Computed values

HSE06+D3(BJ) run on CH2N4 (P1), at 6 GPa finished: min. optical phonon freq. at Γ (imag. as negative) = 148.8 cm^-1
DD-RSH-CAM run on hafnium orthosilicate (I41/amd), O vacancy (VO) finished: emission bandwidth at room temperature for electron capture by a center of charge +1 = 0.82 eV
r²SCAN with HSE06 band edges run on Mo2 O9 Sb1 Y1 (C2/c), O vacancy (VO), site 8f at 0.08 0.01 0.9 finished: number of unpaired electrons per defect of charge +2 = 0.00, number of unpaired electrons per defect of charge +1 = 1, number of unpaired electrons per defect of charge 0 = 0.00, number of unpaired electrons per defect of charge -1 = 1
r²SCAN with HSE06 band edges run on Bi2MgO6 (P42/mnm), interstitial Mg, in equilibrium with the phases into which the crystal would decompose (remark: further charges may be stable) finished: defect formation enthalpy with the Fermi energy at midgap = -1.07 eV
r²SCAN run on Hf1 Pd2 Si2 (I4/mmm) finished: magnitude of the Pd quadrupole coupling constant = 34.0 MHz, max. NQR freq. (Pd) = 10.2 MHz, electric field gradient Vzz at Si = -0.43 ×10²¹ V/m², η of the EFG at Si = 0.00
r²SCAN+U run on Cr1 F6 Sr1 (R-3) finished: elastic tensor component C11 = 23.9 GPa, elastic tensor component C12 = 1.3 GPa, elastic tensor component C13 = 9.6 GPa, elastic tensor component C33 = 38.4 GPa, elastic tensor component C44 = 22.0 GPa, elastic tensor component C14 = -9.5 GPa
r²SCAN run on CaMg5N4 (C2) finished: εs = 13.8
vdW-DF2 run on Al2 Cu1 Pd1 (Fm-3m) finished: heat of formation = -0.47 eV per atom
r²SCAN+rVV10 run on Rb3K2InCl6 (C2/m) finished: energy above the ground-state hull = 39 meV atom⁻¹, E_coh = 3.29 eV per atom, ρ = 2.79 g cm⁻³
r²SCAN run on Sr3Au4Zn7 (C2/m) finished: reflectance at 450 nm = 65 %, reflectance at 550 nm = 65 %, reflectance at 633 nm = 69 %, reflectance at 650 nm = 70 %
HSE run on diamond cubic silicon (Fd-3m), In–N defect pair (InSi–NSi) finished: binding energy Eb (EF at the VBM, isolated defects minus complex) = 1.62 eV, binding energy Eb (EF at midgap, isolated defects minus complex) = 1.65 eV, binding energy Eb (EF at the CBM, isolated defects minus complex) = 0.86 eV, binding energy Eb (neutral pair from neutral constituents, isolated defects minus complex) = 2.09 eV
r²SCAN+rVV10 with HSE06 band edges run on Y4GeTe4 (C2/m), Mn on Y's site, site 4i at 0.41 0 0.09, in the growth that favours it most finished: defect formation energy at the valence band maximum (q = +1) = 1.84 eV, defect formation energy at the valence band maximum (q = 0) = 1.49 eV, defect formation energy at the valence band maximum (q = -1) = 1.53 eV
r²SCAN run on NaIn(CO3)2 (R-3) (remark: without LO-TO splitting) finished: maximum zone-center phonon frequency (no LO-TO splitting) = 1419 cm^-1
GFN1-xTB (tight binding) run on titanium(IV) sulfide (I41/amd) (remark: doubtful: it relaxed to a cell whose proportions differ from the given one's by over 8%) finished: volume = 19.9 A^3/atom; vs lab value: TiS2 (C2/m): volume 39.12 Å³/atom (diffraction)
GW (G0W0@r²SCAN) run on half-Heusler ScPtSb finished: calculated smallest direct gap = 1.02 eV, Z_VBM = 0.76, quasiparticle weight at the conduction band minimum = 0.75, calculated band gap with SOC = 0.63 eV, calculated direct gap Eg,dir with spin-orbit coupling included = 0.84 eV
r²SCAN+rVV10 run on non-crystalline Si0.55K0.3Na0.15O1.33 (remark: a learned potential made the glass) finished: mass density = 2.349 g cm⁻³, elastic modulus = 43.4 GPa, average cation coordination number = 4.89, average bond length = 2.227 Å, E_form = -2.75 eV per atom
r²SCAN run on La5Mg24 (I-43m) finished: shear modulus = 15.5 GPa, Young's modulus E = 40.5 GPa, Poisson's ratio (μ) = 0.31, ρ = 2.80 g cm⁻³, bulk modulus (K) = 35.0 GPa, universal anisotropy index A^U = 0.33
r²SCAN run on Ba8 Pt3 Si43 (R32) finished: incompressibility = 85 GPa
r²SCAN run on AlTaO4 (C2/m) finished: elastic tensor component C44 = 72.2 GPa, elastic tensor component C55 = 76.6 GPa, elastic tensor component C66 = 68.7 GPa, elastic tensor component C15 = -4.1 GPa, elastic tensor component C25 = -14.9 GPa, elastic tensor component C35 = -0.4 GPa
HSE run on O10 Sr1 V4 (P-1) finished: max. abs. magnetic moment per V atom (within atomic spheres) = 0.69 Bohr magnetons
PET-OMAD-S (machine-learned potential) run on Pt1 Ta2 Ti1 (Ama2) finished: incompressibility = 200 GPa
r²SCAN+rVV10 with HSE06 band edges run on rubidium disulfide (P-62m), substitutional O impurity at the S site (OS), site 2e at 0 0 0.32, in the growth that favours it most finished: defect formation enthalpy with the Fermi energy at midgap = 1.55 eV
HISS run on Ag2 Cd1 Ge1 Se2 Te2 (C2) finished: volume = 29.0 A^3/atom
r²SCAN run on Cu3Au2Ga2 (C2/m) finished: plasma frequency = 6.77 eV, RMS Fermi velocity = 9.86 ×10⁵ m/s, ρ0 × λ = 11.1 ×10⁻¹⁶ Ω m², minimum unscreened plasma frequency = 6.56 eV, maximum plasma energy ħω_p = 7.08 eV, resistivity × MFP along the best axis = 10.4 ×10⁻¹⁶ Ω m²
r²SCAN run on Be1 Cr1 S7 Sm3 (P63) finished: elastic tensor component C11 = 110 GPa, elastic tensor component C12 = 29.6 GPa, elastic tensor component C13 = 43.3 GPa, elastic tensor component C33 = 113 GPa, elastic tensor component C44 = 43.2 GPa
r²SCAN run on LaAsP4 (P21/m), at 600 K finished: third-order force as a percentage of the second-order force for classical thermal displacements = 24, percentage of the inverse lifetime of heat-carrying phonons due to four-phonon collisions = 10, wave-like tunneling share of κL in percent = 7
GGA-PBEsol run on NbNi5 (F-43m) finished: incompressibility = 238 GPa
PBEsol+DMFT run on Ag2 Cu3 F8 (C2/m) finished: maximum long-time d-shell magnetic moment in the paramagnetic phase = 0.969 Bohr magnetons, largest instantaneous d-shell moment m_inst = 0.986 Bohr magnetons
r²SCAN run on Au1 Hf2 Ru1 (P4/mmm) finished: heat of formation = -0.62 eV per atom
r²SCAN + spin-orbit coupling run on Ga3 O7 P1 (R3m), CB electrons finished: peak τ-scaled power factor σS²/τ at room temperature = 2.5 ×10¹⁰ W/(m K² s), peak τ-scaled power factor σS²/τ at 600 K = 6.8 ×10¹⁰ W/(m K² s), peak τ-scaled power factor σS²/τ at 900 K = 12 ×10¹⁰ W/(m K² s)
r²SCAN run on Ag8 Y3 (C2/m) finished: energy width ΔE of the hyperbolic window = 0.00 eV, mean ε2 over 800–2500 nm (interband only, no Drude term) = 36
r²SCAN run on RbBaBO3 (C2/m) (remark: doubtful) finished: directional harmonic mean hole mass ⟨1/mh*⟩⁻¹ = 3.903 m₀